Calculated properties

Measurements on CrSi2 (P6222) find a shear modulus of 153.3 GPa (single crystal) and a Young's modulus of 354.6 GPa.
Task: estimate the r²SCAN result for C40 CrSi$_{2}$ in P6$_{2}$22, hexagonal.
Answer: G 176.4 GPa and Young's modulus E 416 GPa